DFT results

## PbAc2Si2S8 in #9
r2SCAN+rVV10 results
theoretical smallest direct gap: 3.01 eV
theoretical E_g (with SOC): 2.50 eV

## Li8MnO6 in #148
HSE06 results
theoretical smallest direct gap: 4.07 eV

## LaTiVO6 in #143
HSE06 results
theoretical smallest direct gap: 4.16 eV
theoretical E_g (with SOC): 4.11 eV

## Rb2CuVS4 in #70
r2SCAN results
theoretical smallest direct gap: 1.72 eV

## KAg2PSeS3 in #8
r2SCAN results
theoretical smallest direct gap: 1.85 eV

## Ag2MgSnSe4 in I-4
HSE06 results
theoretical smallest direct gap: 1.31 eV
theoretical E_g (with SOC): 1.25 eV

## Ba4SnC3 in #11
HSE06 results
theoretical smallest direct gap: 0.20 eV

## C24H34N2O10 in #2
HSE06 results
theoretical smallest direct gap: 3.91 eV
theoretical E_g (with SOC): 3.91 eV

## Sr3Ca4O5(O2)2 in I4/mmm
HSE06 results
theoretical smallest direct gap: 4.47 eV
theoretical E_g (with SOC): 4.44 eV

## Pb2ZrTiO6 in #99
r2SCAN+rVV10 results
theoretical smallest direct gap: 3.31 eV

## In3SeCl7 in #156
HSE06 results
theoretical smallest direct gap: 3.75 eV
theoretical E_g (with SOC): 3.68 eV

## Li3RhPa2Se6 in C2/m
HSE06 results
theoretical smallest direct gap: 0.39 eV

## Ra3ThS7 in #44
HSE06 results
theoretical smallest direct gap: 3.05 eV
theoretical E_g (with SOC): 2.88 eV
theoretical smallest direct gap including spin–orbit coupling (SOC): 3.02 eV

## C8H5Br3FNO in P-1
HSE06 results
theoretical smallest direct gap: 3.70 eV
theoretical E_g (with SOC): 3.66 eV

## WMoTe2Se2 in #156
HSE06 results
theoretical smallest direct gap: 0.65 eV
theoretical E_g (with SOC): 0.33 eV
theoretical smallest direct gap including spin–orbit coupling (SOC): 0.33 eV

## Cu20Fe2O13 in C2
HSE06 results
theoretical smallest direct gap: 2.02 eV
density: 5.57 g/cm3
energy relative to the most stable decomposition products: 34 meV atom⁻¹

## C7H4EuO5P in #33
r2SCAN+rVV10 results
theoretical smallest direct gap: 0.15 eV

## double perovskite LiPr2IrO6
HSE06 results
remark: 4f levels left out
theoretical smallest direct gap: 1.57 eV

## PaHf2Se6 in #12
HSE06 results
theoretical smallest direct gap: 0.90 eV

## CaVSi4O11 in #33
HSE06 results
theoretical smallest direct gap: 4.81 eV

## 6H-BaTiO3
r2SCANh results
theoretical smallest direct gap: 3.09 eV
theoretical E_g (with SOC): 3.09 eV
density: 5.91 g/cm3
energy relative to the most stable decomposition products: 7 meV atom⁻¹
observed: density 5.8 g/cm³ (hexagonal); BaTiO3 (P4mm): smallest direct gap 3.05 eV (298 K, optical absorption), band gap 3.1 eV (undoped, approximate)

## Mg2S2Cl3 in P-1
HSE06 results
theoretical smallest direct gap: 3.16 eV

## NpZrN2Te in P21/m
r2SCAN results
theoretical smallest direct gap: 0.76 eV
theoretical E_g (with SOC): 0.63 eV

## ZnCo2O4 in #227, based on the r²SCAN + U crystal structure
CAM-B3LYP results
theoretical smallest direct gap: 7.45 eV
observed: ZnCo2O4 (Fd-3m): optical gap 2.26 eV (film, optical transmission)